First-principles data

Task: estimate the r²SCAN+rVV10 result for PrRhO3 [Pnma] (remark: 4f moments left out).
Answer: net magnetic moment μ 0.0 μB per atom

Q: What does HISS give for ZnAu2Sc [#123]?
A: The mean density of states in a window of roughly ±0.2 eV centred on EF is 0.350 states/eV per atom and the average electron speed at the Fermi level is 8.336 10⁵ m/s.

Q: What does r²SCAN with HSE06 band edges give for a Ti antisite on the Bi site in monoclinic Ti3Bi4O12 (crystallographic site 2a located at 0.45, 0.25, 0.74)?
A: The E_ZPL (hole capture, initial charge 0) is 2.95 eV, the Franck–Condon shift for hole capture at charge 0 is 0.84 eV, the average phonon energy ⟨ħω⟩ for hole trapping at a defect of charge 0 is 66 meV, the HR factor S, lower limit (h⁺ capture, charge state 0) is 12.7 and the PL peak position for radiative hole capture by the 0 charge state is 2.10 eV.

Task: estimate the HSE06 result for F on O's site next to Si on Hf's site in HfSiO4 [I41/amd].
Answer: E_bind (F_O[+] + Si_Hf[+] → (F_O–Si_Hf)[2+], isolated defects minus complex) 0.78 eV, E_bind (F_O[+] + Si_Hf[0] → (F_O–Si_Hf)[+], isolated defects minus complex) 0.99 eV, E_bind (F_O[+] + Si_Hf[−] → (F_O–Si_Hf)[0], isolated defects minus complex) 1.57 eV and E_bind (F_O[+] + Si_Hf[2−] → (F_O–Si_Hf)[−], isolated defects minus complex) 1.88 eV

Task: estimate the r2SCAN result for Nb4GaGe [P4/mcc].
Answer: elastic constant C11 295 GPa, elastic constant C12 118 GPa, elastic constant C13 141 GPa, elastic constant C33 265 GPa, elastic constant C44 124 GPa and elastic constant C66 112 GPa

Q: What does r²SCAN+rVV10 give for ThBi2 [P4/nmm]?
A: The heat of formation is -0.7 eV/atom.

Q: What does HSE06 give for orthorhombic PbCl2?
A: The cell length a is 7.776 Å, the b lattice parameter is 4.538 Å and the c-axis lattice parameter is 9.325 Å.
In experiments on PbCl2 (Pnma), a = 7.608, b = 4.525, c = 9.03 Å (diffraction, on the paper's own axes).

Q: What does HSE06 give for Cd2CaP2 [#164]?
A: The theoretical band gap Eg is 1.5 eV.
In experiments on Cd2CaP2 (P-3m1), the band gap is 1.58 eV (powder, photoluminescence).

Task: estimate the AK13 result for SnWO4 [#52] (+3% shear deformation between [001] and [100]).
Answer: theoretical band gap Eg 1.8 eV
In experiments on unstrained SnWO4 (α (orthorhombic), Pnna), the band gap is 1.7 eV (indirect, approximate).

Q: What does r2SCAN give for Rh3Ni3Ti2 [#47]?
A: The CIE L* is 85, the a* is -1, the b* is -1 and the C* is 1.

Q: What does r²SCAN+rVV10 shifted to the HSE06 gap give for PaHo2Cs2S6 [#12] (remark: 4f levels left out)?
A: The theoretical absorption threshold measured from the band-gap energy is 0.03 eV, the direct absorption edge (α = 10 μm⁻¹) is 4.68 eV, the direct absorption coefficient at 589 nm is 4.0 per μm and the ideal solar cell efficiency η (thickness L = 0.5 μm, direct absorption) is 18.8 %.

Task: estimate the PBEsol result for RuY [#221].
Answer: volume per atom 19 Å³ per atom